Computed values

| crystal | symmetry | case | theory | remark | result | measured |
|---|---|---|---|---|---|---|
| Al2ZnGeN4 | I-42m | - | r²SCAN | - | DOS effective mass md* of the conduction band 0.28 m_0; Nc at 300 K 3.7e+18 per cm³; energy offset of the second conduction band from the first 0.72 eV; hole effective mass mp* 1.2 m_0; mh* (DOS) 3.4 m_0; effective density of states in the valence band at 300 K 1.6e+20 per cm³ | - |
| Sc5Si3 | P63/mcm | - | PBE0 | - | formation energy per atom -0.8 eV per atom | formation enthalpy -719.1 kJ/mol (solute-solvent drop calorimetry at 1473 K) |
| ZnRh9Mn2 | P4/mmm | - | r²SCAN | - | volume 14 A^3/atom | - |
| BiCo13La6 | I4/mcm | - | r²SCAN | - | net spin moment 1.0 μB/atom | - |
| glassy Zr33.33O66.67 | - | Pb at the Zr position (Pb_Zr), average over sites | HSE | this method failed its lab check; a learned potential made the glass | trap level Et − Ev (0/1-) 3.03 eV; trap depth Ec − Et (0/1-) 2.18 eV; trap level Et − Ev (1-/2-) 2.43 eV; trap depth Ec − Et (1-/2-) 2.77 eV; trap level Et − Ev (0/2-) 2.73 eV; trap depth Ec − Et (0/2-) 2.48 eV | - |
| film of NdSe(100) on ScF3(100) | - | - | r2SCAN+rVV10 | - | shortest nearest-neighbor distance across the interface 2.37 angstrom; interface dipole potential step ΔV -1.03 eV | - |
| Al4BNSb4 | R3m | - | HSE | - | theoretical VBM–CBM gap 0.0 eV | - |
| 4H-Mn2SrBaO6 | - | - | r2SCAN+U | - | electron eff. mass (ab plane) 3.2 m_0; electron mass parallel to the c-axis 1.2 m_0 | - |
| Hg4CdZnS2Se4 | Cm | - | GGA-PBEsol | - | incompressibility 56 GPa | - |
| inverse spinel Mg2TiO4 | Imma | - | r²SCAN | - | volume 11 A^3/atom | - |
| Ca4BiSbO | I4mm | - | HSE06+SOC | - | relaxation-time-normalized electrical conductivity of the undoped crystal at 600 K 7.2e-05 ×10¹⁸ per Ω m s; relaxation-time-normalized electrical conductivity of the undoped crystal at 900 K 0.0046 ×10¹⁸ per Ω m s | - |
| LiZnPO4 | Pna21 | - | r²SCAN | - | root-mean-square displacement of phosphorus atoms along a at 298 K 0.077 angstrom; b-axis RMS displacement of P at 298 K 0.077 angstrom; rms displacement of P along c at 298 K 0.078 angstrom; root-mean-square displacement of oxygen atoms along a at 298 K 0.102 angstrom; b-axis RMS displacement of O at 298 K 0.100 angstrom; rms displacement of O along c at 298 K 0.095 angstrom | - |